Task: estimate the r²SCAN result for Fe7Co4Si5 in I-42m, #121.
Answer: formation energy -0.31 eV/atom

Task: estimate the GW (G0W0 from r2SCAN) result for NaBeAs in P6_3/mmc, #194.
Answer: computed band gap 2.46 eV

Task: estimate the the Hubbard-I limit (on PBEsol, with multiplets scaled to measurement) result for EuAlSiN3 in P2_1, #4.
Answer: f ion's valence in the Hubbard-I limit 2

Q: What does PBEsol give for CoCuAl3 in P3m1?
A: The density of states within about 0.2 eV of the Fermi level is 0.272 states/eV per atom, the shear modulus (Hill average) is 87.67 GPa, the Young's modulus (Hill average) is 215.8 GPa, the elastic constant C11 is 244.9 GPa, the elastic constant C12 is 84.31 GPa and the elastic constant C13 is 63.35 GPa.

Task: estimate the GW (G0W0 from PBE) result for zincblende GaAs (-3% biaxial strain in the (001) plane).
Answer: computed band gap 1.47 eV
In the lab, unstrained GaAs (cubic, F-43m) shows a band gap of 1.42 eV (direct).

Task: estimate the HSE06 result for a (010)-oriented surface of ordered Sb2Se0.5Te2.5 in C2/m, #12 (8.5 Å film).
Answer: surface electron affinity 4.00 eV

Task: estimate the r²SCAN result for H_i in LaYCu4 in Immm, #71.
Answer: binding energy of one added H atom 0.31 eV, volume that one added H atom takes up 2.8 Å³ and change of the cell's net moment with one H atom added 0.00 μB

Task: estimate the r2SCAN, with faces that PET-OMat relaxed and DFT didn't result for zincblende Ge0.5Si0.5.
Answer: formation energy of a 5 nm particle, from slabs that a learned potential alone relaxed 0.202 eV per atom

Task: estimate the PBE result for half-Heusler TiCoSb.
Answer: density 7.42 g/cm³ and cohesive energy 4.99 eV/atom

Q: What does PET-MAD-S 1.6 (machine-learned potential) give for Hf3CN2 in P-3m1, #164?
A: The elastic constant C44 is 177.8 GPa, the Poisson's ratio (Hill average) is 0.220, the longitudinal speed of sound in a polycrystal is 5.602 km/s, the transverse speed of sound in a polycrystal is 3.355 km/s and the elastic Debye temperature is 483.3 K.

Task: estimate the PET-OMat-S (machine-learned potential) result for cubic Mg2Ge.
Answer: lowest optical phonon at the zone centre (negative if imaginary) 204.8 cm⁻¹

Q: What does r2SCAN+rVV10 give for PmTeCl in P4/nmm, #129?
A: The formation energy is -2.21 eV/atom.